Computed values

Compound; Symmetry; observed; Theory; Isochoric heat capacity (50 K) [J/(mol K)]; Isochoric heat capacity (100 K) [J/(mol K)]; Isochoric heat capacity (200 K) [J/(mol K)]; Isochoric heat capacity (298 K) [J/(mol K)]; Isochoric heat capacity (600 K) [J/(mol K)]; Isochoric heat capacity (1000 K) [J/(mol K)]
α-KHF2; I4/mcm; heat capacity = 76.96 J/(mol K) (298.15 K, National Bureau of Standards evaluation of calorimetric data); DFT (r2SCAN); 22.8; 48.0; 62.8; 69.6; 84.4; 92.8
LiHC2O2; P-1; -; DFT (r2SCAN); 11.4; 30.6; 58.2; 76.8; 110.4; 129.0
BaSr4S5; Immm; -; r²SCAN+rVV10; 76; 166; 222; 237; 246; 248
MoCuO4-III; -; -; DFT (r2SCAN); 15.6; 45.0; 87.6; 111.0; 136.8; 144.6
C6H7NS; Pc; -; r²SCAN+rVV10; 28; 51; 93; 130; 224; 286
Cr2VSe4; C2/m; -; DFT (r2SCAN); 39.9; 102.9; 149.8; 163.1; 171.5; 173.6
Mg2Ca; P63/mmc; heat capacity = 74.31 J/(mol K) (polycrystal, 298.15 K, drop calorimetry); DFT (r2SCAN); 20.1; 49.2; 66.6; 71.1; 73.8; 74.4
Cu3GeO10P2; P21/m; -; DFT (r2SCAN); 46; 117; 214; 272; 350; 379
Nd3Si2O8Cl; C2/c; -; DFT (r2SCAN); 49; 119; 206; 255; 315; 336
MnGe; P213; -; DFT (r2SCAN); 13.4; 31.6; 43.8; 47.0; 49.2; 49.6
Au3TaTe4; P-43m; -; r²SCAN+rVV10; 103.2; 160.0; 188.0; 194.4; 198.4; 199.2
PdErSb; F-43m; -; DFT (r2SCAN); 31.2; 57.9; 69.9; 72.6; 74.4; 74.7
NiPd3S4; P42/m; -; DFT (r2SCAN); 36.0; 89.6; 151.2; 174.4; 192.8; 196.8
CsPO2S; P-1; -; r²SCAN+rVV10; 35.5; 55.5; 79.0; 93.0; 112.5; 119.5
Rh5Ti3; Pbam; -; DFT (r2SCAN); 47.2; 120.8; 172.8; 187.2; 196.0; 198.4
TiSrTeO6; P-31c; -; DFT (r2SCAN); 27.9; 67.5; 128.7; 165.6; 206.1; 217.8